formula	conventional cell volume (measured) [Å³]
PbFCl (matlockite, P4/nmm, 6 atoms per cell, 299 K, X-ray diffraction)	122
ErI3 (R-3, hexagonal axes, Z = 6)	982
SnO (P4/nmm, Z = 2, 296 K, diffraction)	73
Ba3Ge16Rh4 (I4/mmm, 46 atoms per cell, 293 K, diffraction)	950